First-principles data

Within LDA, LuCo2 (Fd-3m) is found to have a G of 72 GPa and a Young's modulus E of 191 GPa.

Rb2SnF2Cl4 (C2/m) was studied in r2SCAN+SOC (remark: doubtful), where its harmonic mean of the directional hole effective masses equals 1.628 m0.

Within r²SCAN, wurtzite MgTe (P6_3mc, no. 186) is found to have a density of 3.739 g cm⁻³, an average nearest-neighbor distance of 2.797 Å, a lattice parameter a of 4.573 Å, a cell length c of 7.452 Å and an avg. NN distance at the Mg site (4 neighbors) of 2.798 Å. As measured, it has a density of 3.85 g/cm³ (wurtzite) and a = 4.54, c = 7.395 Å.

MgCu4Ge (F-43m, no. 216) was studied in r²SCAN, where its mean atoms-in-molecules (AIM) basin volume for Mg equals 5.7 Å3, its mean atoms-in-molecules (AIM) basin volume for Cu equals 13.8 Å3 and its mean atoms-in-molecules (AIM) basin volume for Ge equals 20.0 Å3.